DFT results

When KYbSiS4 (P21, monoclinic) is calculated with RPBE, the a-axis length is 6.602 Å, the b-axis lattice constant is 6.817 Å, the unit cell dimension c is 8.915 Å and the lattice parameter β is 106.51 degrees. As measured, it has a = 6.316, b = 6.557, c = 8.571 Å (single crystal, 298 K, single-crystal X-ray diffraction, on the paper's own axes).

We ran r2SCAN with HSE06 band edges on antisite arsenic on the gallium sublattice in Ga7AlAs8 (F-43m, cubic) (site 4a at 0 0 0, in the growth that favours it most) (remark: further charges may be stable) and found that its defect formation energy at mid-gap is 1.47 eV.

When Y5Co5Al (Cmcm) is calculated with r2SCAN, the total magnetic moment per atom is 0.00 μ_B/atom.

When SnPbSi2Te6 (P312) is calculated with r2SCAN+rVV10, the min. optical phonon freq. at Γ (imag. as negative) is 27.78 1/cm.

We ran r2SCAN on Cs2K2OAt2 (I4/mmm, tetragonal) and found that its mean atomic volume is 42.4 Å³ per atom.

When Ru13Sn3 (Pm-3m, cubic) is calculated with r2SCAN, the total magnetic moment per atom is 1.09 μ_B/atom.

When CaAl2 (Imma, orthorhombic) is calculated with r2SCAN, the EFG V_zz (Ca) is 0.85 ×10²¹ V/m², the (V_xx − V_yy)/V_zz at the Ca site is 0.55, the absolute value of eQV_zz/h at the calcium nucleus is 0.842 MHz, the highest ν_NQR(Ca) is 0.175 MHz, the EFG V_zz (Al) is 0.99 ×10²¹ V/m² and the (V_xx − V_yy)/V_zz at the Al site is 0.32.

When Ca2PtZn4Ge3 (P-4m2) is calculated with r2SCAN, the colour parameter L* is 75, the CIELAB a* (+ red, − green) is 1, the b* is -3 and the chroma in the CIE L*a*b* colour space is 3.